Experimental results

Researchers measured LiPS3 (C2/m, Z = 4, diffraction) and found that its unit cell volume is 413.4 Å³.